Simulation summary

Q: What does LDA (VWN) give for wurtzite beryllia?
A: The computed bandgap is 7.6 eV.
When it is measured, the band gap is 10.6 eV.

Q: What does MS2 give for the trigonal Cd₂HgS₂Se(112̄0) surface (P3m1) (d_slab = 8.6 Å)?
A: The computed bandgap is 1.4 eV.

Q: What does PBE0@PBE give for the scheelite zirconium orthogermanate(001) surface (d_slab = 10.5 Å)?
A: The computed bandgap is 6.7 eV.

Task: estimate the GW (G₀W₀@r2SCAN) result for tetragonal NbBr₄F (I4̄) (start: r²SCAN).
Answer: computed bandgap 3.6 eV

Q: What does PBE give for trigonal CdZnS₂ (P3m1)?
A: The computed bandgap is 1.2 eV.

Q: What does HSEsol give for orthorhombic Ca₂PdN₂ (Immm)?
A: The computed bandgap is 1.1 eV.

Task: estimate the HSE06 result for 2H-tungsten telluride.
Answer: computed bandgap 1.5 eV
Experiment gives WTe2 (6-layer polytype, Pmn21) a band gap of 0.03 eV (film, doped, 2 layers, 10 K, ARPES).

Q: What does optB88-vdW give for trigonal Hf₃Zr₂S₃Se₇ (P3m1) (ε_biax = +1.5% in the (0001) plane)?
A: The computed bandgap is 0.5 eV.

Task: estimate the r2SCAN result for cubic ScCuPb (F4̄3m).
Answer: computed bandgap 0.0 eV

Task: estimate the HSEsol result for rhombohedral CaGa₂As₂ (R3̄m).
Answer: computed bandgap 0.4 eV

Q: What does r2SCAN give for Na3As-type trisodium antimonide (ε_biax = -1% in the (0001) plane)?
A: The computed bandgap is 1.0 eV.
When unstrained Na3Sb (α, P63/mmc) is measured, the band gap is 1.1 eV.

Q: What does SCAN give for w-boron nitride (P6₃mc) (strained +2.25% in shear between [112̄0] and [0001])?
A: The computed bandgap is 5.7 eV.
Measurements on unstrained BN (phase not stated) find a band gap of 6.0 eV.

Task: estimate the PBEsol result for cubic SrPb₃F₈ (Pm3̄m).
Answer: computed bandgap 4.6 eV

Task: estimate the HSE06 result for orthorhombic Sn₃SeS₂ (Ama2).
Answer: computed bandgap 0.9 eV

Q: What does r2SCAN give for fluorite-type lanthanum dihydride (Fm3̄m) (at 10 GPa)?
A: The computed bandgap is 0.0 eV.
In the lab, LaH2 (Fm-3m) at ambient pressure shows a band gap of 0 eV (a metal, no gap).

Q: What does r2SCAN give for monoclinic Li₂LaSbTe₄ (C2)?
A: The computed bandgap is 0.9 eV.

Task: estimate the PBE result for hcp titanium.
Answer: computed bandgap 0.0 eV
Experiment gives Ti (P63/mmc) a band gap of 0 eV (a metal, no gap).

Q: What does PBE give for tetragonal AlAg (P4/nmm) (lattice fixed to that of TiAg)?
A: The computed bandgap is 0.0 eV.

Task: estimate the HSE06 result for orthorhombic Ag₂Te₃ (Fdd2).
Answer: computed bandgap 0.3 eV

Task: estimate the LDA result for defect chalcopyrite CdAl2Se4 (I-4).
Answer: computed bandgap 2.0 eV
Experiment gives CdAl2Se4 (I-4) a band gap of 3.08 eV (13 K, optical energy gap).

Q: What does r2SCAN give for orthorhombic Ti₂O₃(OH)₂·2H₂O (Pmn2₁)?
A: The computed bandgap is 3.3 eV.

Task: estimate the HSE06 result for orthorhombic TlVO₂F₂ (Ama2).
Answer: computed bandgap 2.8 eV

Task: estimate the LDA result for RuAl6 (R-3).
Answer: computed bandgap 0.0 eV

Q: What does LDA give for tetragonal CsRbCl₂ (P4/mmm)?
A: The computed bandgap is 4.5 eV.